Simulation summary

## AlTaO4 (space group Pbcn), (110) surface, ending in O over Al
DFT (r2SCAN) results
γ_surf: 1.40 J/m^2

## Pd3Au6Sn (151) surface (space group Cmmm)
r²SCAN+rVV10 results
WF: 5.10 eV

## In2Al5As6Sb (space group R3m), (0001) plane strained biaxially by -0.75%
hybrid DFT (HSE06) results
calculated smallest direct gap: 0.370 eV

## Nb3W (space group Pm-3n), shear strain of +3.38% between the [001] and [110] directions
DFT-PBEsol results
minimum optical phonon frequency ω_min at the Γ point (imaginary modes negative): 101.4 1/cm

## Ti2Pd2AlSb (space group I-42d)
DFT (r2SCAN) results
calculated band-gap energy: 0.67 eV

## TaPt (space group P4/mmm)
MACE-MPA-0 (machine-learned potential) results
minimum optical phonon frequency ω_min at the Γ point (imaginary modes negative): 95.38 1/cm

## ZrRh6Ge4 (space group P-6m2)
DFT (r2SCAN) results
lattice parameter along the a axis: 7.151 Å
unit cell dimension c: 3.737 Å

## CsErZnSe3 (space group Cmcm), Zn vacancy
hybrid DFT (HSE06) results
remark: 4f levels left out
charge-state transition level (0/2+) referenced to the VBM: 0.27 eV
charge-state transition level (0/2+) under the CBM: 2.78 eV
charge-state transition level (2-/0) referenced to the VBM: 0.93 eV
charge-state transition level (2-/0) under the CBM: 2.12 eV

## MgPdPt2O6 (space group Cmmm), Pd-on-Mg antisite defect
r²SCAN with HSE06 band edges results
ZPL of the conduction-band-to-defect transition (initial charge state +1): 1.37 eV
relaxation energy for electron capture in charge state +1: 0.10 eV
luminescence peak if a centre of charge +1 captures an electron radiatively: 1.27 eV
FWHM at 300 K of the luminescence from electron capture by a centre of charge +1: 0.17 eV

## Sr4Mg5La (110) surface (space group P4/mmm), 11.5 Å thick film
HSE12s results
calculated band-gap energy: 0.00 eV

## Tl3ThF7 (space group Cmcm)
DFT (r2SCAN) results
hull distance: 0.0 meV atom⁻¹
cohesion energy: 4.76 eV/atom
theoretical density: 8.28 g/cm3
formation energy E_f calculated with spin–orbit coupling (SOC): -3.040 eV/atom

## CdS (space group R3m)
r²SCAN+rVV10 results
modulus of rigidity: 16.0 GPa
elastic modulus (E): 44.3 GPa
Poisson's ratio ν: 0.38
theoretical density: 4.79 g/cm3
bulk modulus under hydrostatic loading: 63.0 GPa
elastic anisotropy index Aᵁ: 0.33
expt.: CdS (P63mc): shear modulus 15 GPa, Poisson's ratio 0.38, density 4.82 g/cm³ (300 K), bulk modulus 61.5 GPa; CdS (hexagonal, P63mc): Young's modulus 42 GPa (293 K, polycrystal average from single-crystal data)

## CoFeCrO4 (space group P4122)
r²SCAN+U results
mean net atomic charge of Co from Bader analysis: 1.38 e
mean net atomic charge of Fe from Bader analysis: 1.90 e
mean net atomic charge of Cr from Bader analysis: 1.86 e
mean net atomic charge of O from Bader analysis: -1.28 e

## Sr2CuO2Br2 (space group I4/mmm), at T = 300 K
r²SCAN+rVV10 results
lattice contribution to the thermal conductivity along a within one grain of size 100 nm: 4.4 W/m·K
κL ∥ b (within one 100 nm grain): 4.4 W/m·K
phonon thermal conductivity in the c direction inside one 100 nm grain: 0.86 W/m·K

## LaCo2As2 (space group Fmmm)
DFT (r2SCAN) results
lattice parameter along the a axis: 5.765 Å
lattice parameter b: 5.767 Å
unit cell dimension c: 10.37 Å
theoretical density: 7.830 g/cm3
average nearest-neighbor distance: 2.512 Å
mean As–neighbor distance (4 nearest neighbors): 2.331 Å

## Hg2Cd2ZnTe5 (space group I-4m2)
r²SCAN+rVV10 and r²SCAN results
remark: signs depend on the cell's orientation
piezoelectric constant e15: -0.07 C/m2
piezoelectric constant e31: -0.07 C/m2

## InCdVBr6 (space group P312), same cell size and shape as InMnVBr6
DFT (r2SCAN) results
minimum optical phonon frequency ω_min at the Γ point (imaginary modes negative): 25.51 1/cm

## ZnGaAlO4 (space group Imma)
Boltzmann equation in the hybrid HSE06 results
coherence fraction κC/κL at 300 K (HSE06, BTE): 1.92 %
κph anisotropy ratio (max/min, 300 K, HSE06-BTE): 1.06
lattice thermal conductivity along the least conductive direction at 300 K (BTE, HSE06): 23.00 W/m·K
average frequency-normalised phonon broadening at 300 K at the HSE06 level: 1.3 %
Tr(κph)/3 at 300 K at the HSE06 level: 23.69 W/m·K

## Ba2RhCu (space group P63/mmc)
r²SCAN+rVV10 results
optical absorption per unit volume of a small spherical particle in water between 400 and 700 nm: 21 μm²/μm³
optical absorption per unit volume of a small spherical particle in water between 700 and 1350 nm: 9.8 μm²/μm³

## Sr2GaGe (space group Amm2)
DFT (r2SCAN) results
incompressibility: 38 GPa

## CsCuZrS3 (space group Cmcm)
hybrid DFT (HSE06) results
calculated band-gap energy: 1.52 eV
expt.: band gap 1.42 eV (diffuse reflectance)

## Ba3Ir4Zn2 (space group C2/m)
DFT (r2SCAN) results
heat of formation: -0.30 eV/atom

## Cs2LaCeSe4 (space group P-3m1)
r²SCAN+rVV10 results
hull distance: 0.0 meV atom⁻¹
cohesion energy: 4.68 eV/atom
theoretical density: 5.07 g/cm3

## CuMoTeO6 (space group P-421m)
r²SCAN+rVV10 results
theoretical density: 5.51 g/cm3

## NaGdO2 (space group I41/amd)
DFT (r2SCAN) results
Néel temperature: 8.9 K
T_ord (mean field): 17 K
Weiss constant θ: -26 K
energy span of the magnon dispersion: 1.6 meV
maximum magnon velocity v_max: 0.63 km s⁻¹
smallest spin wave velocity: 0.22 km s⁻¹
expt.: Néel temperature 2.4 K; NaGdO2 (phase not stated): Curie-Weiss temperature -15 K

## LaRhO3 (space group Pnma)
r²SCAN + SOC results
remark: The undoped crystal's own electrons and holes change the coefficient by 10 μV/K or more up to 10¹⁸ per cm³ at 600 K and up to 10¹⁹ at 900 K, and the second set's often at heavier doping and lower temperature too. Those values, of which some even have their sign reversed, hang on the gap, and on giving electrons and holes the same relaxation time. r2SCAN usually makes a gap too narrow. HSE06 gives these bands a gap of 2.12 eV
Seebeck coefficient S (undoped, DOS scattering, 600 K): 149 uV/K
Seebeck coefficient S (undoped, DOS scattering, 900 K): -75 uV/K

## CaBe2N2 (space group I4/mcm)
LAK results
mean atomic volume: 10.6 Å³/atom
expt.: volume 10.64 Å³/atom (diffraction)

## SrAg4 (space group I4/mmm)
hybrid DFT (HSE06) results
minimum optical phonon frequency ω_min at the Γ point (imaginary modes negative): 24.11 1/cm

## LiLaSTe (space group P3m1)
hybrid DFT (HSE06) results
calculated smallest direct gap: 3.563 eV

## C2H8Mn2N2Se2 (space group Pbca)
hybrid DFT (HSE06) results
calculated band-gap energy: 3.82 eV

## Zr3GeO8 (space group I-42m)
DFT (r2SCAN) results
thermal expansion contribution to the band gap temperature coefficient at 300 K: -0.02 meV/K
ΔEg from zero-point lattice expansion: -13 meV
band gap shift at 300 K due to zero-point and thermal lattice expansion: -16 meV

## Ti3PtGa2 (space group P4/mmm)
DFT (r2SCAN) results
interband imaginary permittivity ε″ at 3 eV: 16
interband imaginary permittivity ε″ at 5 eV: 12